Within r2SCAN meta-GGA, wurtzite InP (space group P6<sub>3</sub>mc) (-2.4% uniaxial strain along [11-20]) is found to have an E<sub>strain</sub> of 4.452 meV atom⁻¹ and an applied uniaxial stress (σ > 0 for tension) of -2.324 GPa.
Cr1 S4 Sb1 (space group C2/m) was studied in r2SCAN+rVV10, where its √⟨u_a²⟩ of S at 298 K equals 0.098 angstrom, its u<sub>rms</sub>(S) along b at 298 K equals 0.086 angstrom and its r.m.s. amplitude of thermal vibration of S along the c-axis at T = 298 K equals 0.087 angstrom.
C<sub>14</sub>H<sub>12</sub>O<sub>8</sub>S<sub>4</sub> (space group P-1) was studied in r2SCAN+D3(BJ), where its unit-cell edge length a equals 6.841 angstrom, its b equals 7.753 angstrom, its lattice parameter c equals 8.379 angstrom, its mass density equals 1.728 g/cc, its average nearest-neighbor distance equals 1.249 angstrom and its smallest first-neighbour distance of sulfur equals 1.736 angstrom. Experiment gives C14H12O8S4 (P-1) a = 6.867, b = 7.878, c = 8.434 Å (single crystal, 100 K, single-crystal X-ray diffraction, on the paper's own axes).
Within DFT-LDA, Ge1 Ti3 (space group Pm-3m) is found to have a near-Fermi-level density of states (DOS, window half-width ≈ 0.2 eV) of 1.355 states/eV per atom and a mean Fermi velocity ⟨v<sub>F</sub>⟩ of 2.322 10⁵ m/s.
In2GaAlN4 (space group Imm2) (-1% biaxial strain in the (001) plane) was studied in HSE06 hybrid DFT, where its calculated minimum direct band gap equals 1.692 eV, its E<sub>strain</sub> equals 1.707 meV atom⁻¹ and its mean in-plane stress (negative in compression) equals -1.985 GPa.
Within r2SCAN meta-GGA, Ag1 Zn5 (space group Cmmm) (-2.25% uniaxial strain along [010], other dimensions held) is found to have a near-Fermi-level density of states (DOS, window half-width ≈ 0.2 eV) of 0.280 states/eV per atom, an E<sub>strain</sub> of 3.587 meV atom⁻¹ and an applied uniaxial stress (σ > 0 for tension) of -3.391 GPa.
Within PET-OMAD-S+D3(BJ) (machine-learned potential), ordered BaTe<sub>0.25</sub>S<sub>0.75</sub> (space group Pm-3m) is found to have a cell volume per atom of 33 Å3/atom.
Bi1 Te3 Y1 (space group R3m) was studied in r2SCAN+rVV10 and r2SCAN, where its strongest IR peak position equals 144 cm-1, its intensity of the strongest infrared line equals 527 km/mol, its total intensity of the IR-active modes equals 1434 km/mol and its maximum polar LO phonon wavenumber equals 194 cm-1.
Within r2SCAN+U and HSE06, SrCo3(CO3)4 (space group R3) is found to have a high-frequency dielectric constant of 3.01, a refr. index of 1.74, a double refraction of 0.195, a normal-incidence reflectance below the band gap of 0.072, an electronic dipole polarizability of 20.4 Å³ per formula unit and a maximum polar LO phonon wavenumber of 1609 cm-1.
Within HSE06 hybrid DFT, S2 Se2 Ta1 Tl3 (space group Fmm2) is found to have a calculated lowest direct bandgap of 2.55 eV, a calculated band gap with SOC of 2.11 eV and a calculated lowest direct bandgap including spin-orbit interaction of 2.28 eV.
Li6Ag2Sn (space group P-3m1) was studied in r2SCAN+rVV10, where its net spin moment equals 0.0 μB/atom.
TiSiC2 (space group P63mc) was studied in DFT-LDA, where its calculated band-gap energy equals 1.0 eV.
Au8 Pd4 Y1 (space group I4/mmm) was studied in r2SCAN meta-GGA, where its calculated band gap with SOC equals 0.00 eV.
Cs8Sb2Te (space group Immm) was studied in r2SCAN+rVV10, where its conduction-band effective mass equals 0.34 m₀.
Within r2SCAN meta-GGA, Ba8 In3 (space group Pm-3m) is found to have a density of states at the Fermi energy of 0.62 per eV per atom.
In1 Sn1 Sr2 (space group Fm-3m) was studied in r2SCAN meta-GGA, where its elastic constant C<sub>11</sub> equals 38.1 GPa, its elastic constant C<sub>12</sub> equals 29.6 GPa and its elastic constant C<sub>44</sub> equals 29.2 GPa.
Fe3 O14 P4 Pb1 (space group P2<sub>1</sub>/c) was studied in r2SCAN+U, where its bulk modulus K equals 97 GPa.
La1 Ni1 Pd1 Y1 (space group Amm2) was studied in r2SCAN meta-GGA, where its mean atoms-in-molecules (AIM) charge on La equals 1.25 e, its mean atoms-in-molecules (AIM) charge on Y equals 1.56 e, its mean atoms-in-molecules (AIM) charge on Ni equals -1.28 e and its mean atoms-in-molecules (AIM) charge on Pd equals -1.53 e.
Within optB88-vdW, ordered CaSe<sub>0.75</sub>Te<sub>0.25</sub> (space group I4/mmm) (remark: doubtful: it includes the strain energy of another functional's geometry) is found to have an enthalpy of formation of -2.0 eV/atom.
Within DFT (PBEsol), Ni1 Ru1 Si2 Zr1 (space group I-4m2) is found to have a frequency of the lowest Γ-point optical mode (negative values denote imaginary frequencies) of 144.7 cm-1, a phonon resistivity ρ<sub>ph</sub> perpendicular to c at T = 300 K of 24.38 μΩ·cm, a ρ<sub>c</sub> (phonon-limited, 300 K) of 13.18 μΩ·cm, an EPC constant λ of 0.335 and an electron mean free path (EMFP) at 300 K of 7.030 nm.
Ca1 In1 Ir1 O6 (space group P-31c) was studied in r2SCAN meta-GGA, where its mean atoms-in-molecules (AIM) charge on Ca equals 1.66 e, its mean atoms-in-molecules (AIM) charge on In equals 1.98 e, its mean atoms-in-molecules (AIM) charge on Ir equals 2.44 e and its mean atoms-in-molecules (AIM) charge on O equals -1.01 e.
Within r2SCAN+rVV10, ordered Hg<sub>0.5</sub>Zn<sub>0.5</sub>Te (space group I-42d) is found to have an ab-plane hole mass of 0.49 m₀ and a c-axis hole effective mass of 0.49 m₀.
Within MS0, F5 Pd1 Rb2 (space group P4/mmm) (-1.2% biaxial strain in the (100) plane) is found to have a near-Fermi-level density of states (DOS, window half-width ≈ 0.2 eV) of 0.063 states/eV per atom.
Holes in orthorhombic perovskite NaMgH<sub>3</sub> was studied in HSE06+SOC, where its maximum S²σ/τ at 300 K for abs(S) ≥ 100 μV/K equals 5.3 ×10¹⁰ W/(m K² s).
cinnabar (HgS) (space group P3221) was studied in r2SCAN+rVV10, where its distance to the convex hull equals 0.0 meV atom⁻¹, its cohesive energy of the solid equals 2.15 eV/atom, its mass density equals 8.11 g/cc and its E<sub>form</sub> (SOC) equals -0.249 eV/atom. In the lab, it shows a density of 8.18 g/cm³ (cinnabar (α, hexagonal)) and a formation enthalpy of -58.16 kJ/mol, or -0.3014 eV/atom (298 K, red form). In the lab, HgS (phase not stated) shows a cohesive energy of 398.3 kJ/mol (enthalpy of atomisation at 298.15 K).
Within HSE06 hybrid DFT, Ca2YPtO6 (space group P21/c) is found to have a calculated lowest direct bandgap of 0.90 eV.
ordered Ba<sub>0.25</sub>Sr<sub>0.75</sub>S (space group P4/mmm) was studied in r2SCAN+rVV10, where its mean phonon frequency ⟨ω⟩ for Ba atoms equals 102 cm-1, its mean phonon frequency ⟨ω⟩ for Sr atoms equals 115 cm-1 and its mean phonon frequency ⟨ω⟩ for S atoms equals 194 cm-1.
Within r2SCAN+U, Na3Ca2UO6 (space group C2/m) is found to have an electron mass 2° off the ab-plane normal of 9.7 m₀, an electron effective mass at 2° from the a axis of 11 m₀ and an electron effective mass along the b axis of 11 m₀.
Within r2SCAN meta-GGA, Au1 Ge2 Sr1 (space group Cmcm) (+2% biaxial strain in the (001) plane) is found to have a cell volume per atom of 23 Å3/atom.
Cd1 Lu1 Sn1 (space group I4/mmm) was studied in r2SCAN meta-GGA, where its average interband contribution to Im(ε) in the 800–2500 nm range equals 27.
Within r2SCAN meta-GGA, Co1 Pt2 Zr1 (space group P4/mmm) is found to have a Co-projected spin moment magnitude from a calculation with spin-orbit coupling of 1.62 Bohr magnetons.
L21 Zr<sub>2</sub>TiAl was studied in r2SCAN meta-GGA (remark: without LO-TO splitting), where its top zone-centre optical mode equals 276 cm-1.